## rhombohedral KLuO2 (R-3m)
PBEsol results
remark: doubtful: the cell is unstable against strain in DFT
elastic constant C11: 164.4 GPa
elastic constant C12: 41.81 GPa
elastic constant C13: 23.45 GPa
elastic constant C33: 248.7 GPa
elastic constant C44: -27.79 GPa

## tetragonal In3MgBa4 (P4/mmm)
r2SCAN results
mean Bader basin volume (Ba): 32.4 Å³
mean Bader basin volume (Mg): 39.2 Å³
mean Bader basin volume (In): 49.0 Å³

## rhombohedral Sn4GaSb5 (R3m)
r²SCAN+rVV10 results
field gradient Vzz (Ga): -2.06 ×10²¹ V/m²
field gradient's asymmetry (Ga): 0.00
quadrupole coupling size (Ga): 8.51 MHz
highest NQR line (Ga): 4.25 MHz

## cubic beryllium aluminium oxide (BeAl2O4) (Fd-3m)
HSE06 results
calculated least direct gap: 8.64 eV
measured: BeAl2O4 (Pnma): band gap 9.0 eV (single crystal, 300 K, estimate from VUV reflection and luminescence excitation spectra)

## hexagonal Cu3Mn2Ge (P63/mmc)
r2SCAN results
nearest neighbours (Cu–Cu): 2.37 Å
nearest neighbours (Cu–Ge): 2.43 Å
nearest neighbours (Mn–Cu): 2.79 Å

## tetragonal Sn3AlPt12 (P4/mmm)
r2SCAN results
states at the Fermi level: 0.34 per eV per atom

## B3 beryllium monosulfide
r2SCAN results
Frohlich binding (hole): 58 meV
Frohlich binding (electron): 41 meV

## monoclinic AgRb2As3Se6 (P21/c), As-on-Ag antisite (As_Ag)
HSE06 results
remark: further charges may be stable
transition level above valence band (+2/0): 0.70 eV
transition level below conduction band (+2/0): 1.44 eV

## CaMn2O4-type manganomanganic oxide
r²SCAN+U results
mean Bader basin volume (Mn): 8.5 Å³
mean Bader basin volume (O): 11.5 Å³

## monoclinic Fe3Cd2O8 (C2)
r²SCAN+U results
other spins edge below the valence band top: 0.02 eV
other spins edge above the conduction band bottom: 1.01 eV

## tetragonal SnNbRu2 (I4/mmm)
r2SCAN results
shear modulus: 93.8 GPa
Young's modulus: 248 GPa
Poisson ratio: 0.32
density: 10.7 g/cm³
hydrostatic bulk modulus: 233 GPa
universal anisotropy index: 0.31

## a-Ge-Se-Sb (36 at.% Se and 28 at.% Sb, balance Ge)
r²SCAN with HSE06's shift results
remark: a learned potential made the glass; this method failed a lab check: Tauc gap, between like materials
calculated Tauc gap: 0.447 eV

## rhombohedral ZnPd2Ba (R-3m)
HSE06 results
energy of formation: -0.70 eV/atom

## Ge7C (Pm)
r²SCAN+rVV10 results
density of states within about 0.4 eV of the Fermi level: 0.095 states/eV per atom

## monoclinic Ga3InPd (P21/m)
r2SCAN results
interband ε2 (3 eV): 12
interband ε2 (5 eV): 5.1

## monoclinic ZnBa2Si2 (C2/m)
r2SCAN results
states at the Fermi level per eV per atom of its element (Ba 5d): 0.81
states at the Fermi level per eV per atom of its element (Zn 3d): 0.008
states at the Fermi level per eV per atom of its element (Si 3p): 0.26

## CrGeIrO6 (P42nm)
r²SCAN+U results
shear modulus: 127 GPa
Young's modulus: 326 GPa
Poisson ratio: 0.28
density: 7.65 g/cm³
hydrostatic bulk modulus: 248 GPa
universal anisotropy index: 1.6

## rhombohedral BeCd3S8 (R3)
G0W0 with spin-orbit coupling results
calculated band gap: 2.73 eV

## monoclinic MnY2Si2 (C2/m)
r2SCAN results
bulk modulus: 88 GPa

## monoclinic PuBi2Rb3Te6 (C2/m)
r²SCAN+rVV10 results
energy above hull: 2 meV/atom
cohesive energy: 3.16 eV/atom
density: 6.06 g/cm³
formation energy with spin-orbit coupling: -0.912 eV/atom

## rhombohedral VNa3S3Se (R3m)
PBEsol results
energy of formation: -0.95 eV/atom

## tetragonal Ca8P5Cl (I-4), 600 K
r2SCAN results
lattice thermal conductivity: 1.2 W/(m K)
isotopically pure lattice thermal conductivity: 1.2 W/(m K)
lattice thermal conductivity in 100 nm grains: 1.1 W/(m K)
lattice thermal diffusivity: 0.68 mm²/s
isochoric heat capacity: 1.70 MJ/(m³ K)
heat capacity weighted anharmonic linewidth percent of frequency: 5.3

## Hf5ZrAl3 (P63/mcm)
r2SCAN results
interband ε2 (0.5 eV): 28
interband ε2 (0.75 eV): 18
interband ε2 (1 eV): 26
interband ε2 (1.25 eV): 27
interband ε2 (1.5 eV): 25
interband ε2 (2 eV): 17

## orthorhombic PuSr2CsCl8 (Pmmm)
r²SCAN+rVV10 results
magnetisation: 0.16 T